compound, symmetry, case, method, remark, result, expt.
Re3 Tc1, "P6_3/mmc, No. 194", -, DFT (r2SCAN), -, states at Fermi level with spin-orbit coupling 0.76 per eV per atom, -
SrAlO(BO3), Pccn, -, DFT (r2SCAN), -, elastic constant (C11) 141 GPa; elastic constant (C12) 69.5 GPa; elastic constant (C13) 44.3 GPa; elastic constant (C22) 84.9 GPa; elastic constant (C23) 19.2 GPa; elastic constant (C33) 148 GPa, -
Ge1 In1 Pd1, "F-43m, No. 216", -, DFT (r2SCAN), -, states at the Fermi level 0.32 per eV per atom, -
Ge1 O6 Pb3, "R-3, No. 148", -, MACE-MPA-0 (machine-learned potential), -, volume 13.9 Å³/atom, -
Ge4TeSe3, R3m, "N on Se's site, in the growth that favours it most", r²SCAN+rVV10 with HSE06 band edges, -, formation energy with Fermi level in mid gap 2.49 eV, -
Mn4(C2O4)(PO4)2·2H2O, "P2_1/c, No. 14", -, r²SCAN+U+rVV10, -, volume 11.4 Å³/atom, "volume = 11.57 Å³/atom (296 K, diffraction)"
Se1 Y2, "Cmcm, No. 63", -, r²SCAN+rVV10, -, colour CIELAB (L*) 68; colour CIELAB (a*) -2; colour CIELAB (b*) 7; colour CIELAB (C*) 7, -
Cu2 Mg1 Sb1 Se4, "I-42m, No. 121", -, r²SCAN+rVV10, -, field gradient Vzz (Se) 24.9 ×10²¹ V/m²; field gradient's asymmetry (Se) 0.18, -
Heusler CuAuZn2, -, -, DFT (r2SCAN), -, nearest neighbours (Au–Zn) 2.64 Å; nearest neighbours (Cu–Zn) 2.64 Å, -
W(100) (Im-3m) covered by V3Sn(100) (Pm-3n), -, -, r²SCAN+rVV10, -, work of separation 5.63 J/m²; shortest distance across 2.57 Å; contact potential -0.584 eV, -
Pd1 Ti6 Zn1, "Pm-3, No. 200", -, DFT (r2SCAN), -, largest spin moment within a sphere 0.40 μB, -
AgGaTe2(110) (I-42d) covered by ZrSiO4(110) (I4_1/amd), -, -, r²SCAN+rVV10, -, work of separation 0.40 J/m²; shortest distance across 1.97 Å; interface dipole -0.02 eV, -
CuAsTeSe, R3m, -, hybrid DFT (HSE06), -, calculated band gap 0.61 eV, -
InAlSb2, I-42d, "(101) surface, ending in half a plane of Sb over In", r²SCAN+rVV10, -, outer atoms move out from slab middle (Sb) -0.26 Å, -
V2H/Si(001) Schottky junction, -, -, r²SCAN with HSE06 band edges, this method failed its lab check, electron barrier 0.41 eV; hole barrier 0.71 eV, -
GdPdPtIn, P63mc, -, DFT (r2SCAN), -, states at the Fermi level 0.52 per eV per atom, -
In5 Mg6 Sn1, "Cmmm, No. 65", -, DFT (r2SCAN), -, reflectance (450 nm) 81 %; reflectance (550 nm) 83 %; reflectance (633 nm) 79 %; reflectance (650 nm) 78 %, -
Cr1 Lu1 O6 Sr2, "C2/m, No. 12", -, r²SCAN+U shifted to the HSE06 gap, -, refractive index at long wavelengths 2.50; electronic permittivity 6.23; refractive index at 589 nm 2.61; birefringence at long wavelengths 0.253; birefringence at 589 nm 0.297; onset of direct absorption at 1 per μm 1.76 eV, -
Au2 In1 Mg1, "Pmmn, No. 59", -, DFT (r2SCAN), -, reflectance (450 nm) 79 %; reflectance (550 nm) 80 %; reflectance (633 nm) 78 %; reflectance (650 nm) 78 %, -
B1 Bi3 S6, "Cmc2_1, No. 36", -, DFT (r2SCAN), -, "electrons per atom (filled shells, Bi 6s) 2.0; band centre from the valence band top (filled shells, Bi 6s) -9.97 eV; electrons per atom (filled shells, Bi 6p) 2.1; electrons per atom (filled shells, B 2p) 2.3; electrons per atom (filled shells, S 3p) 4.6; band centre from the valence band top (filled shells, S 3p) -2.35 eV", -
Au1 I1 Rb2, "R3m, No. 160", -, hybrid DFT (HSE06), -, calculated band gap 3.32 eV, -
Cr1 La3 O12 Ti3, "P1, No. 1", -, r²SCAN+U, -, electron density of states mass 2.6 m_e; effective density of conduction states at 300 K 1e+20 per cm³; distance to the next conduction band of its spin 0.22 eV; hole mass 11 m_e; hole density of states mass 15 m_e; effective density of valence states at 300 K 1.5e+21 per cm³, -
CaNi2In5, Immm, -, DFT (r2SCAN), -, plasma frequency 4.53 eV; rms Fermi velocity 7.36 ×10⁵ m/s; resistivity times mean free path 18.9 ×10⁻¹⁶ Ω m²; lowest plasma frequency 4.07 eV; highest plasma frequency 4.94 eV; resistivity times mean free path along best axis 15.8 ×10⁻¹⁶ Ω m², -
Ge1 Hf1 V1, "P4/nmm, No. 129", -, DFT (r2SCAN), -, vibrational free energy (50 K) 36 meV/atom; vibrational free energy (100 K) 33 meV/atom; vibrational free energy (200 K) 17 meV/atom; vibrational free energy (298 K) -9 meV/atom; vibrational free energy (600 K) -131 meV/atom; vibrational free energy (1000 K) -352 meV/atom, -